Task: estimate the r2SCAN+rVV10 result for trigonal Mo$_2$NaCs$_3$S$_8$ (space group P$\bar{3}$m1, no. 164).
Answer: m*$_{DOS}$ (electrons) 4.3 mₑ, N$_c$ at room temperature 2.2e+20 cm^-3, energy of the next conduction band above the lowest one 0.07 eV, effective mass of holes 1.9 mₑ, m*$_{DOS}$,h 4.7 mₑ and effective density of states for holes at room temperature 2.6e+20 cm^-3

Task: estimate the r2SCAN+rVV10 result for triclinic C$_2$H$_7$N$_3$O$_2$ (space group P$\bar{1}$, no. 2) (at a pressure of 3 GPa).
Answer: conduction-band effective mass 2.80 mₑ

Task: estimate the LDA result for tetragonal Al$_2$In$_2$AsSb$_3$ (space group P$\bar{4}$m2, no. 115).
Answer: conduction-band effective mass 0.03 mₑ

Q: What does r²SCAN give for orthorhombic AgPd$_3$Ba$_4$ (space group Pmm2, no. 25)?
A: The ρλ along the worst axis is 35.3 ×10⁻¹⁶ Ω m².

Q: What does DD-RSH-CAM give for Sb on In's site in InAlSb2 (space group I-42d) (remark: further charges may be stable)?
A: The E$_{CBM}$ - E(2+/+) is 1.01 eV, the E(+/0) - E$_{VBM}$ is 0.78 eV and the E$_{CBM}$ - E(+/0) is 0.64 eV.

Task: estimate the r2SCAN linear response, Monte Carlo result for L10 iron palladium (space group P4/mmm, no. 123) (transition: Curie).
Answer: Curie temperature from linear-response exchange parameters 1002 K
When FePd (P4/mmm) is measured, the Curie temperature is 757 K.

Q: What does r²SCAN give for Sc2PdGe2 (space group P4/mbm)?
A: The modulus of the palladium nuclear quadrupole coupling e²Qq/h is 63.7 MHz, the max. NQR freq. (Pd) is 19.1 MHz, the EFG tensor eigenvalue V$_{zz}$ for Ge is -10.8 ×10²¹ V/m², the germanium electric field gradient (EFG) asymmetry parameter is 0.44, the modulus of the germanium nuclear quadrupole coupling e²Qq/h is 51.3 MHz and the max. NQR freq. (Ge) is 8.41 MHz.

Task: estimate the r²SCAN result for rhombohedral AuCu$_2$MgSc$_4$ (space group R$\bar{3}$m, no. 166).
Answer: V/N 19.0 Å³ per atom

Q: What does r²SCAN give for cubic perovskite MgAgF$_3$ (space group Pm$\bar{3}$m, no. 221) (remark: has imaginary modes)?
A: The largest imaginary phonon frequency is -114 1/cm, the largest phonon frequency in the Brillouin zone is 603 1/cm and the frequency of the highest longitudinal optical (LO) mode at the Γ point is 603 1/cm.

Task: estimate the SevenNet-0 (machine-learned potential) result for orthorhombic La$_3$As$_2$Se (space group Immm, no. 71).
Answer: frequency of the lowest Γ-point optical mode (negative values denote imaginary frequencies) 62.50 1/cm

Task: estimate the r²SCAN result for orthorhombic CoMnAs (space group Pnma, no. 62).
Answer: As 4p PDOS per atom integrated over occupied states 4.0 and band center ε_4p − E$_F$ of occupied As states -5.04 eV

Q: What does HSEsol give for triclinic Be$_7$Cu$_{16}$PbGe$_8$Te$_{32}$ (space group P1, no. 1)?
A: The ΔE$_f$ is -0.24 eV atom⁻¹.

Task: estimate the r²SCAN result for tetragonal Pt$_4$Pd$_2$Mg$_2$B (space group I4/mmm, no. 139).
Answer: lightness (L*) 84, CIELAB a* (+ red, − green) 3, CIELAB b* (+ yellow, − blue) 5 and C* 6

Task: estimate the r²SCAN result for monoclinic In$_4$Ni$_4$LaBa(100) surface (space group P2/m, no. 10).
Answer: r2SCAN molecular adsorption energy of CO -1.65 eV

Task: estimate the r²SCAN result for trigonal In$_2$Pt$_3$PdY$_2$ (space group P3m1, no. 156).
Answer: optical dielectric constant (real part, 633 nm) -4.1 and ε″(633 nm) 11

Task: estimate the HSEsol+SOC result for 2H-TaS2 (space group P63/mmc).
Answer: mean density of states in a window of roughly ±0.2 eV centred on E$_F$ 0.517 states/eV per atom

Q: What does r²SCAN give for tetragonal Sn$_2$GaPd$_9$ (space group P4/mmm, no. 123)?
A: The absorptive part ε$_2$ of the interband dielectric function averaged from 800 to 2500 nm is 35.

Task: estimate the PET-OMAD-S (machine-learned potential) result for tetragonal Li$_2$CsSeCl (space group I4mm, no. 107).
Answer: frequency of the lowest Γ-point optical mode (negative values denote imaginary frequencies) 57.93 1/cm

Q: What does HISS give for cubic MoV$_3$(110) surface (space group Fm$\bar{3}$m, no. 225) (t$_{film}$ = 6.4 Å)?
A: The vacuum work function is 4.95 eV.

Task: estimate the PET-OMAD-S (machine-learned potential) result for monoclinic InAuPd$_4$ (space group C2/m, no. 12) (biaxially strained by +1.6% in the (001) plane).
Answer: V/N 15.8 Å³ per atom

Q: What does r2SCAN+rVV10 give for amorphous Si$_{0.46}$Mg$_{0.22}$Al$_{0.17}$Zr$_{0.15}$O$_{1.695}$ (remark: a learned potential made the glass)?
A: The harmonic lattice specific heat C$_V$ at 100 K is 0.242 J g⁻¹ K⁻¹, the harmonic lattice specific heat C$_V$ at 150 K is 0.389 J g⁻¹ K⁻¹, the harmonic lattice specific heat C$_V$ at 200 K is 0.511 J g⁻¹ K⁻¹, the harmonic lattice specific heat C$_V$ at 250 K is 0.609 J g⁻¹ K⁻¹, the harmonic lattice specific heat C$_V$ at room temperature is 0.687 J g⁻¹ K⁻¹ and the harmonic lattice specific heat C$_V$ at 400 K is 0.799 J g⁻¹ K⁻¹.

Task: estimate the CHGNet 0.3.0 (machine-learned potential) result for α-bismuth ferrite (sheared by +3.6% between the [1$\bar{1}$00] and [11$\bar{2}$0] axes).
Answer: strain energy 1.850 meV/atom and tangential stress 1.257 GPa

Task: estimate the r2SCAN+U result for Mn3NpO6F2 (space group C2/m).
Answer: m$_e$*[010] 1.9 mₑ, m$_n$* at 16° to the bc-plane normal 2.2 mₑ and m$_e$* at 16° from c 4.5 mₑ

Task: estimate the r²SCAN result for orthorhombic Mn$_2$Sm (space group Cmcm, no. 63).
Answer: V/N 20.5 Å³ per atom